monoclinic Pd$_3$AlGa$_2$O$_6$ (C2/m, no. 12) by MACE-MPA-0 (machine-learned potential) => Hill shear modulus 38.12 GPa, modulus of elasticity (Hill average) 102.4 GPa, max. Γ phonon freq. (computed cell) 529.5 1/cm, alloy formation enthalpy from the R-3m parent compounds PdGaO$_2$ and PdAlO$_2$ 11.67 meV atom⁻¹, Poisson's ratio (Hill) 0.343, longitudinal wave velocity of the polycrystalline aggregate 4.806 km/s
SrSn$_2$As$_2$(0001) (R-3m)/MgB$_7$(011) (Imma) Schottky contact by r²SCAN+rVV10 with HSE06 band edges (remark: this method failed a lab check: a barrier's change between two metals on one substrate) => Schottky barrier Φ$_n$ 1.34 eV, Schottky barrier Φ$_p$ 0.81 eV
alpha-Al$_2$O$_3$, point defect O$_{\mathrm{i}}$ by PBE0 (remark: the host may rearrange around O_i(+2)) => charge-state transition level (2+/+) referenced to the VBM 0.47 eV
monoclinic Ca$_3$Ag$_4$Si$_2$ (C2/m, no. 12) by r2SCAN => ΔH$_f$ -0.32 eV atom⁻¹
triclinic V$_2$MoSe$_6$ (P-1, no. 2), point defect Ta$_{\mathrm{Mo}}$, on 1 of 4 sublattice sites by rVV10 => ΔE$_{sub}$ -0.67 eV
cubic La$_2$Pt$_2$O$_7$ (Fd-3m, no. 227) by HSE06 => net spin moment 0.00 Bohr magnetons per atom
cubic Ba$_2$IrTaO$_6$ (Fm-3m, no. 225) by r2SCAN => G 96.5 GPa, Young's modulus 247 GPa, Poisson's coefficient ν 0.28, mass per unit volume 9.24 g/cm³, modulus of hydrostatic compression 188 GPa, universal anisotropy index A^U 0.37
orthorhombic PrTeI (Pmmn, no. 59) by HSE06+D3 => mass per unit volume 5.56 g/cm³, decomposition energy (negative if stable) 120 meV atom⁻¹
Cu(111) (Fm-3m) on a ZrB$_{12}$(111) (Fm-3m) substrate by r²SCAN+rVV10 => work per unit area to separate the interface into two free surfaces 3.91 J m⁻², minimum interfacial distance 2.10 Å, Φ(Cu) − Φ(ZrB$_{12}$) -1.25 eV
orthorhombic PbO$_2$ (Pnma, no. 62), T/K = 300 by r2SCAN => ω at 50% κ$_{ph}$ accumulation (100 nm grains) 71 1/cm, ω at 90% κ$_{ph}$ accumulation (100 nm grains) 331 1/cm
triclinic C$_{13}$H$_9$N$_5$O$_2$ (P-1, no. 2) by r²SCAN+rVV10 => E$_{hull}$ 373 meV atom⁻¹, cohesive energy (E$_{coh}$) 5.17 eV atom⁻¹, mass per unit volume 1.61 g/cm³
tetragonal Fe$_3$SnCd$_2$ (P4/mmm, no. 123) by PBEsol => ΔH$_f$ 0.36 eV atom⁻¹
Ti2Pd (Fmmm) by LDA => near-Fermi-level density of states (DOS, window half-width ≈ 0.4 eV) 0.808 states/eV per atom
monoclinic AcTcO$_4$Br (C2/m, no. 12) by r2SCAN => electron effective mass along the a axis 4.0 m0, electron mass parallel to the b-axis 7.9 m0, conduction-band effective mass normal to the (001) plane 43 m0
La2Ru3RhSi4 (P-4m2) by r2SCAN => resistivity temperature coefficient α at 300 K 0.38 % per K, specific electrical resistance at 77 K 3.2 micro-ohm cm, 8 nm wire resistivity at 300 K along the best of three axes 25 micro-ohm cm, current-weighted electron mean free path at 300 K 8.3 nm, Drude lifetime τ$_D$ at T = 300 K 14 fs, κ$_{el}$ at 300 K from the Wiedemann–Franz relation 32 W/mK
orthorhombic CuTaO$_3$ (Pnma, no. 62) by r²SCAN with spin–orbit coupling (remark: The undoped crystal's own electrons and holes change the coefficient by 10 μV/K or more up to 10¹⁸ per cm³ at 600 K and up to 10²⁰ at 900 K, and the second set's often at heavier doping and lower temperature too. Those values, of which some even have their sign reversed, hang on the gap, and on giving electrons and holes the same relaxation time. r2SCAN usually makes a gap too narrow. HSE06 gives these bands a gap of 2.03 eV; The holes are so heavy that they may hop rather than move in bands, which the calculation assumes) => intrinsic σ/τ along the a axis at 600 K 0.0076 ×10¹⁸ per Ω m s, intrinsic σ/τ along the a axis at 900 K 0.24 ×10¹⁸ per Ω m s, intrinsic b-axis conductivity per unit relaxation time (σ$_b$/τ) at T = 600 K 0.0053 ×10¹⁸ per Ω m s, intrinsic b-axis conductivity per unit relaxation time (σ$_b$/τ) at T = 900 K 0.18 ×10¹⁸ per Ω m s, intrinsic σ/τ along c at 600 K 0.0056 ×10¹⁸ per Ω m s, intrinsic σ/τ along c at 900 K 0.17 ×10¹⁸ per Ω m s
monoclinic Ba$_4$PdPtCl$_2$ (P2/m, no. 10) by HSE06 => calculated band gap 0.00 eV
Sc2PbSnO6 (R3), +3% biaxial strain in the (0001) plane by HSE06 => mean atomic volume 13.5 Å³/atom
tetragonal Zr$_2$Pd$_2$GaBi (I-42d, no. 122) by r2SCAN (remark: without LO-TO splitting) => highest optical phonon frequency at Γ 216 1/cm
hexagonal SrMgCu (P-62m, no. 189) by r2SCAN => elastic tensor component C$_{11}$ 46.7 GPa, elastic tensor component C$_{12}$ 26.2 GPa, elastic tensor component C$_{13}$ 28.8 GPa, elastic tensor component C$_{33}$ 52.1 GPa, elastic tensor component C$_{44}$ 19.7 GPa
post-perovskite MgGeO3 (Cmcm), P substituting for O (4-fold site), 1 in 18 by HISS => calculated widest gap in the density of states around E$_F$ 2.823 eV, calculated gap between the highest occupied and lowest unoccupied levels 2.823 eV, total magnetic moment per cell 1 μ_B, largest local spin magnetic moment μ$_{spin}$ 0.481 μ_B [experiment: undoped MgGeO3 (Pbca): optical gap = 5.68 eV (polycrystal, 295 K, diffuse reflectance)]
monoclinic CuZn$_2$AsO$_6$ (C2/c, no. 15) by r2SCAN => G 55.2 GPa, Young's modulus 149 GPa, Poisson's coefficient ν 0.35, mass per unit volume 5.81 g/cm³, modulus of hydrostatic compression 164 GPa, universal anisotropy index A^U 2.0
orthorhombic WInO$_4$ (Cmmm, no. 65) by MACE-MPA-0 (machine-learned potential) (remark: doubtful: it relaxed to a cell whose proportions differ from the given one's by over 8%) => K$_0$ 182 GPa
bcc Ba, (001) biaxial strain, ε = +3% by HSEsol => calculated band gap 0.00 eV [experiment: unstrained Ba (Im-3m): band gap = 0 eV (a metal, no gap)]
monoclinic Ca$_2$MnZrO$_6$ (P2$_1$/c, no. 14) by r²SCAN+U (remark: without LO-TO splitting) => highest optical phonon frequency at Γ 780 1/cm
IrPd3Ni4Si8 (Cm), neutral Pd interstitial, 32-atom cell by HSE06 => near-Fermi-level density of states (DOS, window half-width ≈ 0.4 eV) 0.213 states/eV per atom
monoclinic PtSeSO$_8$ (Cm, no. 8), (010) biaxial strain, ε = -1.6% by r²SCAN+D3(BJ) => softest optical mode frequency at q = 0 (negative if unstable) 66.25 1/cm
tetragonal HfAu$_2$Zn (P4/mmm, no. 123) by r2SCAN => asymmetry parameter of the electric field gradient at Hf 0.00, principal component of the electric field gradient at the zinc site 0.22 ×10²¹ V/m², asymmetry parameter of the electric field gradient at Zn 0.00
tetragonal SnTi$_2$CGe$_2$ (I-4m2, no. 119), at the lattice parameters of SnSi$_2$CGe$_2$ by PBEsol => softest optical mode frequency at q = 0 (negative if unstable) -30.84 1/cm
cubic LiFe$_2$Rh$_3$O$_8$ (P4$_3$32, no. 212), temperature: 300, grain: 50 by Boltzmann equation in PET-OMat, on a structure that the potential relaxed and DFT didn't => mean phonon thermal conductivity κ$_{ph}$ at 300 K from the Peierls-Boltzmann equation with a learned interatomic potential 13.58 W/mK, lattice contribution to the thermal conductivity at 300 K, maximum over all directions (Boltzmann transport, machine-learnt potential) 13.58 W/mK, min. principal κ$_L$ (300 K, BTE, MLIP) 13.58 W/mK, ratio of κ$_L$ along the most conductive direction to that along the least conductive at 300 K (Boltzmann transport, ML interatomic potential) 1.00, mean lattice contribution to the thermal conductivity at 300 K with all elements monoisotopic (Boltzmann equation, machine-learnt potential) 13.60 W/mK, mean relative phonon linewidth at 300 K (BTE, machine-learning potential) 1.72 %
rhombohedral LuZn$_3$InO$_6$ (R3m, no. 160) by PBEsol => K$_0$ 135 GPa
monoclinic Cs$_3$LaPu$_2$Te$_6$ (C2/m, no. 12) by r²SCAN+rVV10 => density of states effective mass for electrons 15 m0, CB effective density of states at 300 K 1.5e+21 per cm³, energy offset of the next same-spin conduction band 0.00 eV, DOS effective mass m*$_{DOS}$ (holes) 14 m0, effective valence band density of states (300 K) 1.3e+21 per cm³, ΔE to next VB (same spin) 0.00 eV